Sc4 Si7 (Pmm2) was studied in PBEsol, where its volumetric mass density equals 3.46 g/cm³ and its Fermi-level density of states equals 0.27 per eV per atom. Within r²SCAN+U, O16 P4 Sb3 V1 (Pm) is found to have an average net Bader charge per V atom of 2.06 e, an average net Bader charge per Sb atom of 2.14 e, an average net Bader charge per P atom of 3.87 e and an average net Bader charge per O atom of -1.50 e. Within r²SCAN+rVV10, ZnBr2·2H2O (Immm) is found to have an average net Bader charge per Zn atom of 1.19 e, an average net Bader charge per O atom of -1.22 e, an average net Bader charge per H atom of 0.61 e and an average net Bader charge per Br atom of -0.59 e. Within PBEsol, Ag1 Cu3 Nb2 (P-6m2) is found to have a formation energy per atom of 0.06 eV per atom. Within r²SCAN, Mn1 Ni6 Sn1 (P-6m2) is found to have a worst-axis resistivity scaling figure of merit ρ0 × λ of 12.7 ×10⁻¹⁶ Ω m² and a current spin polarisation P of 49 %. Ca1 La1 Mn1 Nb1 O6 (Pc) was studied in r²SCAN+U shifted to the HSE06 gap, where its direct absorption onset at α = 1 μm⁻¹ equals 3.92 eV, its calculated absorption onset energy minus bandgap equals 0.01 eV, its direct absorption onset at α = 10 μm⁻¹ equals 4.66 eV, its direct absorption coefficient at 589 nm equals 0.00 per μm and its ideal solar cell efficiency for a 0.5 μm thick absorber with direct absorption only equals 0.1 %. Within r²SCAN, Ga1 Pd7 Te2 (I4/mmm) (remark: metallic, and in good metals electrons carry most of the heat) is found to have a Pugh ratio (K/G) of 4.47, a speed of longitudinal sound waves of 4.13 km s⁻¹, a shear-wave speed cs of 1.71 km s⁻¹, a mean sound velocity vm of 1.94 km s⁻¹, a ΘD of 221 K and a κL,min of 0.62 W m-1 K-1. Within r²SCAN, LiCuMn3Se4 (P-43m) is found to have a volumetric mass density of 4.64 g/cm³, a signed distance to the hull of all other phases (positive above) of 64 meV per atom and a cohesive energy of the solid of 3.64 eV per atom. Ge2 Na4 S6 Sn1 (C2) was studied in r²SCAN, where its a-axis lattice thermal conductivity at 300 K (r2SCAN, phonon BTE) equals 0.69 W m-1 K-1, its lattice thermal cond. κ_latt ∥ b (T = 300 K, r2SCAN, Boltzmann eq.) equals 0.62 W m-1 K-1, its phonon thermal conductivity along the c axis at 300 K from r2SCAN Boltzmann transport calculations equals 1.03 W m-1 K-1, its Λ50 at 300 K (phonon BTE, r2SCAN) equals 8.3 nm, its isotopically pure average lattice thermal conductivity at 300 K (r2SCAN, BTE) equals 0.77 W m-1 K-1 and its fractional four-phonon contribution to the inverse lifetime of heat-carrying phonons at 300 K from Boltzmann transport theory at the r2SCAN level equals 15.1 %. Within r²SCAN, Cu2 Ni2 O6 Te1 (C2/m) is found to have a mean atomic volume of 11.1 Å^3/atom. Within r²SCAN, C3 Ta1 V5(010) surface (C2/m) is found to have a γ_surf of 2.83 J m⁻². Within HSE06 + SOC, electrons in the conduction band of Ga1 In1 N2 (Pmc21) is found to have an absolute Seebeck coefficient S(T = 600 K) at doping level N = 1e+18 cm⁻³ of -332 μV/K, an absolute Seebeck coefficient S(T = 600 K) at doping level N = 1e+19 cm⁻³ of -153 μV/K and an absolute Seebeck coefficient S(T = 600 K) at doping level N = 1e+20 cm⁻³ of -47 μV/K. F1 O3 Se1 Y1 (P21/c) was studied in r²SCAN, where its m* of holes at 11° from the normal to (001) equals 1.6 m0, its b-axis hole mass mh,b equals 7.6 m0 and its mh* (11° from a) equals 10 m0. Within r²SCAN0, CdI2-type cobalt dibromide is found to have a unit-cell parameter a of 3.763 angstrom and a lattice parameter c of 6.408 angstrom. Experiment gives CoBr2 (P-3m1) a = 3.69 Å. Within r²SCAN, zinc(II) sulfide (ZnS) (P3m1) is found to have an electron density-of-states effective mass of 0.20 m0, an effective density of states at the conduction band edge at 300 K of 2.3e+18 cm⁻³, a CB1–CB2 separation of 0.02 eV, a hole effective mass mp* of 1.3 m0, a m*_DOS,h of 1.8 m0 and a 300 K effective density of valence-band states NV of 6.2e+19 cm⁻³. As measured, ZnS (wurtzite, P63mc) has a hole mass of 0.6 m_e. a BaCu4S3(010) [Cmcm]/Si(111) [Fd-3m] junction was studied in r²SCAN+rVV10, where its minimum distance across the interface d_min equals 3.29 angstrom. Within r²SCAN+rVV10, a-B46N46H8 (mass density 2.595 g cm⁻³) (remark: a learned potential made the glass) is found to have a dielectric constant (electronic part) of 4.52 and an ε_static of 7.77. Within r²SCAN, As2 Co3 Sr1 (P-1) is found to have a net magnetization of 0.00 μB/atom. NiFe2I6Br2 (P-3) was studied in r²SCAN+U+rVV10 shifted to the HSE06 gap, where its calculated absorption onset energy minus bandgap equals 0.38 eV, its direct absorption onset at α = 10 μm⁻¹ equals 2.28 eV, its direct absorption coefficient at 589 nm equals 0.00 per μm and its ideal solar cell efficiency for a 0.5 μm thick absorber with direct absorption only equals 15.0 %. Within r²SCAN, As2 Cr3 O2 Sr2(116) surface (I4/mmm) (a half-occupied layer of Sr2O2 termination above Cr2.5As2 (out of Cr3As2) and Sr2O2) is found to have a work function φ of 3.14 eV. Within r²SCAN, Hg2 In2 Mg1 Sr1 (P-3m1) is found to have a volumetric mass density of 7.852 g/cm³, an average nearest-neighbor distance of 3.003 angstrom, a unit-cell parameter a of 4.875 angstrom, a lattice parameter c of 7.633 angstrom and a mean distance d_avg of the 7 nearest atoms from the Hg site of 3.090 angstrom. Ir4PtAl5 (P4/mmm) was studied in r²SCAN, where its PDOS(EF) of iridium 5d orbitals per eV per atom of Ir equals 0.18, its PDOS(EF) of platinum 5d orbitals per eV per atom of Pt equals 0.21 and its PDOS(EF) of aluminum 3p orbitals per eV per atom of Al equals 0.086. K2Y2PaSe6 (C2/m) was studied in r²SCAN+rVV10, where its electron density-of-states effective mass equals 2.3 m0, its effective density of states at the conduction band edge at 300 K equals 8.7e+19 cm⁻³, its energy of the next same-spin conduction band above the lowest conduction band equals 0.01 eV, its separation between Ec↑ and Ec↓ equals 0.10 eV, its m*_DOS,h equals 14 m0 and its 300 K effective density of valence-band states NV equals 1.3e+21 cm⁻³. Cu1 Ru5 Si4 (P4/mmm) was studied in r²SCAN, where its mean atomic volume equals 12.4 Å^3/atom.